DFT results

crystal, symmetry, case, functional, remark, result, observed
CaPdP2O7, Imma, -, r2SCAN meta-GGA, -, √⟨u²⟩ per Cartesian component for Ca at 0 K 0.051 Å; √⟨u²⟩ per Cartesian component for Pd at 0 K 0.035 Å; √⟨u²⟩ per Cartesian component for P at 0 K 0.042 Å; √⟨u²⟩ per Cartesian component for O at 0 K 0.058 Å, -
Sr2ScGaSe5, Cmc21, -, r²SCAN+rVV10 and r²SCAN, -, elastic modulus c44 22.4 GPa; elastic modulus c55 39.2 GPa; elastic modulus c66 30.0 GPa, -
alpha-V3S, -, -, PET-OMAD-S (machine-learned potential), -, average volume per atom 12.2 Å³ per atom, volume 12.86 Å³/atom (diffraction)
tetragonal MgCd4S5(100) surface, I-4m2, 8.2 Å thick film, PET-OMat-S+D3(BJ) (machine-learned potential), -, surface energy σ 0.59 J m-2, -
monoclinic Fe3RhAs4, Pm, -, r2SCAN meta-GGA, -, elastic modulus c11 189 GPa; elastic modulus c12 58.6 GPa; elastic modulus c13 70.7 GPa; elastic modulus c22 140 GPa; elastic modulus c23 42.6 GPa; elastic modulus c33 180 GPa, -
orthorhombic InAl3Sb4, Pmm2, -0.8% uniaxial strain parallel to [100], DFT (PBEsol), -, lowest Γ-point phonon frequency excluding acoustic modes (imaginary reported as negative) 42.70 cm⁻¹, -
orthorhombic Co2IrO4, Imma, -, r²SCAN+U, the magnetic order is undecided, maximum local magnetic moment 2.57 μB; magnetization 0.00 T; magnitude of the spin polarization at the Fermi level 41 %; energetic preference for ferromagnetism over the lowest-lying alternative ordering -12 meV per magnetic atom, -
hexagonal LiTi2SiO2, P63/mmc, -, r2SCAN meta-GGA, -, G-modulus 96 GPa; tensile modulus 237 GPa, -
K2MnZr3S8, R3m, -, r²SCAN+rVV10, -, K 3p orbital occupancy per atom 6.0; DOS-weighted average of E − E_VBM over occupied K 3p states -13.97 eV; Mn 3d orbital occupancy per atom 5.3; DOS-weighted average of E − E_VBM over occupied Mn 3d states -2.62 eV; Zr 4d orbital occupancy per atom 2.6; S 3p orbital occupancy per atom 4.8, -
A15 V3Si, Pm-3n, -, r2SCAN meta-GGA, -, "relative change in magnetic moment per unit volumetric strain, (dM/M)/(dV/V) -0.72; incompressibility K 205 GPa", bulk modulus 176 GPa (300 K)
monoclinic Ca3Ce2ThAs6, C2/m, -, HSE06 hybrid DFT, -, calculated band gap 0.94 eV, -
Tl2O, -, sheet, r2SCAN meta-GGA, -, lowest Γ-point phonon frequency excluding acoustic modes (imaginary reported as negative) 41.52 cm⁻¹, -
cubic HfN (100) deposited on hexagonal WC (10-10), -, -, r²SCAN+rVV10, -, work per unit area to separate the interface into two free surfaces 3.54 J m-2; shortest interfacial contact distance 2.22 Å; contact potential difference (CPD) -3.29 eV, -
D019 Ti3In, P63/mmc, -, "phonons alone in r²SCAN, at 300 K", -, "conduction-electron mean free path at room temperature calculated with r2SCAN plus any correction for spin-orbit interaction 4.1 nm; phonon contribution to the electrical resistivity at room temperature at the r2SCAN level, with any spin-orbit coupling (SOC) correction included 72.29 μΩ·cm", -
orthorhombic La5In2Si, Pbam, -, r2SCAN meta-GGA, -, CIE L* 79; CIE a* 0.00; colour coordinate b* 3; C* 3, -
"amorphous Si–La–Zr–O–N (30.3 at.% Si, 5.7 at.% La, 1.9 at.% Zr, 40.4 at.% O and 21.7 at.% N)", -, -, r²SCAN+rVV10, a learned potential made the glass, mass density 3.51 g/cc, -